Calculated properties

Compound & Symmetry & Case & Functional & Remark & Result & expt. \\
\hline
SnGeSi2O8 & P2, #3 & V_Si⁰ (site 1 of 2), cell size N_atoms = 24 & RS-DDH & doubtful & theoretical widest DOS gap near the Fermi level E_F 2.575 eV & - \\
Rb2MoO2S2 & C2/c, #15 & vanadium-for-Mo substitution, 1 of 4 replaced & SCAN0 & doubtful & theoretical widest DOS gap near the Fermi level E_F 2.640 eV & - \\
Cd6ZnS7 & F222, #22 & Hg_Cd (site 1 of 3), 1 of 12 replaced & MS1 & - & theoretical widest DOS gap near the Fermi level E_F 1.472 eV; theoretical occupied-unoccupied gap 1.472 eV & - \\
Co2TeO3Cl2 & - & Se_O (site 2 of 2) in a sheet, 1 of 12 replaced & HISS & - & theoretical widest DOS gap near the Fermi level E_F 3.335 eV; theoretical occupied-unoccupied gap 3.335 eV; total magnetization of the cell 24 μ_B; max. atomic spin moment m_s 2.677 μ_B & - \\
magnesium silicide & Fm-3m, #225 & Nb_Mg, x_Nb = 3.85% & mTASK & - & theoretical widest DOS gap near the Fermi level E_F 0.327 eV; theoretical occupied-unoccupied gap 0.000 eV & undoped Mg2Si (antifluorite, Fm-3m): band gap = 0.77 eV (0 K, indirect) \\
scheelite-type barium tungstate & - & Ge_W, x_Ge = 25% & HSE06 & - & theoretical widest DOS gap near the Fermi level E_F 4.006 eV; theoretical occupied-unoccupied gap 1.799 eV; total magnetization of the cell 2 μ_B; max. atomic spin moment m_s 0.664 μ_B & - \\
Hf3Ti2Se8Te2 & - & 2D sheet & HSE12s & - & theoretical widest DOS gap near the Fermi level E_F 0.203 eV; theoretical occupied-unoccupied gap 0.203 eV & - \\
CdAl2SnO6 & R3 & neutral Al-on-Sn antisite, 40-atom cell & TPSS & - & theoretical widest DOS gap near the Fermi level E_F 2.480 eV; theoretical occupied-unoccupied gap 0.000 eV & - \\
Ba2ScTaO6 & P4/mmm, #123 & Ta_i⁰, cell size N_atoms = 30 & r2SCAN & doubtful: a label or description may not fit the structure that was computed & theoretical widest DOS gap near the Fermi level E_F 2.322 eV & undoped Ba2ScTaO6 (Fm-3m): band gap = 4.66 eV (powder, diffuse reflectance) \\
KCu2NbSe4 & Pm, #6 & Ni_Cu (site 2 of 2), 1 of 8 replaced & PBEsol & doubtful & theoretical widest DOS gap near the Fermi level E_F 1.127 eV & - \\
lutetium orthovanadate & C2/c, #15 & Y_V, 1 of 4 replaced & HSE06 & - & theoretical widest DOS gap near the Fermi level E_F 2.163 eV; theoretical occupied-unoccupied gap 2.163 eV; total magnetization of the cell 2 μ_B; max. atomic spin moment m_s 0.702 μ_B & LuVO4 (I41/amd): optical gap = 3.76 eV (at an unstated temperature, by optical absorption, on a single crystal) \\
KInP & C2/m, #12 & Na_K, 1 of 12 replaced & HSE06 & - & theoretical widest DOS gap near the Fermi level E_F 1.106 eV; theoretical occupied-unoccupied gap 1.106 eV & - \\